DFT results

D019 Fe3Ga, up-up-down spin configuration; mTASK; DOS near E_F (about ±0.2 eV): 0.720 states/eV per atom; spin polarisation in the vicinity of the Fermi level: 20.92 %; largest single-site spin moment (m_max): 3.031 Bohr magnetons; vs experiment: Fe3Ga (Fm-3m): ordered moment 2.5 μB (for Fe)
MgMo2Si2 (P4/mbm, No. 127); optB88-vdW; DOS near E_F (about ±0.2 eV): 0.234 states/eV per atom
D03 Cu3Sn, at p = 4 GPa; PBEsol; DOS near E_F (about ±0.2 eV): 0.205 states/eV per atom; average v_F: 12.60 10⁵ m/s
CaNi3Si2 (P6/mmm), +2% biaxial strain in the (10-10) plane, other dimensions held; r2SCAN; DOS near E_F (about ±0.2 eV): 0.616 states/eV per atom; E_strain: 11.44 meV/atom; average in-plane stress (σ_xx + σ_yy)/2 (tensile > 0): 6.533 GPa
MgZrZn (P4/nmm, No. 129); LDA; DOS near E_F (about ±0.2 eV): 0.552 states/eV per atom
Heusler TiNi2Ga (Fm-3m, No. 225); r2SCAN+rVV10; DOS near E_F (about ±0.2 eV): 0.789 states/eV per atom; average v_F: 2.910 10⁵ m/s
LiCoN (Pmn2_1, No. 31), biaxially strained by +1.5% in the (010) plane; r2SCAN; DOS near E_F (about ±0.2 eV): 0.502 states/eV per atom; E_strain: 2.787 meV/atom; average in-plane stress (σ_xx + σ_yy)/2 (tensile > 0): 3.352 GPa
NbMoS4 (R3m, No. 160), +4.5% shear deformation between [11-20] and [1-100]; rVV10; DOS near E_F (about ±0.2 eV): 0.470 states/eV per atom; E_strain: 7.555 meV/atom; shear stress τ: 2.826 GPa